| crystal | space group | case | functional | result | lab value |
|---|---|---|---|---|---|
| C15H18O2 | P-1, No. 2 | - | HSE06 | computed Eg^dir 3.52 eV; computed energy gap including spin-orbit interaction 3.52 eV | - |
| La2MgRuO6 | R-3, No. 148 | - | HSE06 | computed Eg^dir 2.09 eV | - |
| Tl2TeI6 | P21/c | on the r2SCAN+rVV10 structure | DD-RSH-CAM with spin-orbit coupling | computed Eg^dir 2.23 eV | optical gap 1.47 eV (optical) |
| Na2CaPbF8 | Pmmm, No. 47 | - | r2SCAN | computed Eg^dir 1.82 eV; computed energy gap including spin-orbit interaction 1.85 eV | - |
| Ca2BiSbO6 | P21/m, No. 11 | - | r2SCAN | computed Eg^dir 1.44 eV; computed energy gap including spin-orbit interaction 1.07 eV | - |
| Ra2CrTaO6 | Fm-3m, No. 225 | - | HSE06 | computed Eg^dir 4.19 eV; computed energy gap including spin-orbit interaction 4.11 eV | - |
| BiGaS3 | P21/m, No. 11 | - | HSE06 | computed Eg^dir 2.45 eV | - |
| MgAl2H8 | P-3m1 | - | r2SCAN+rVV10 | computed Eg^dir 5.54 eV | - |
| BaScSe3 | C2/m, No. 12 | - | r2SCAN+rVV10 | computed Eg^dir 2.10 eV | - |
| CaHf4N6 | C2/m, No. 12 | - | HSE06 | computed Eg^dir 2.71 eV; computed energy gap including spin-orbit interaction 2.58 eV | - |
| K2CdMnCl6 | Fm-3m, No. 225 | - | HSE06 | computed Eg^dir 3.37 eV | - |
| tin monoxide | Pbcm, No. 57 | - | HSE06 | computed Eg^dir 2.44 eV; computed energy gap including spin-orbit interaction 2.30 eV; computed spin-orbit-corrected direct band-gap energy 2.43 eV | SnO (P4/nmm): smallest direct gap 2.5 eV, band gap 0.7 eV (indirect, optical absorption) |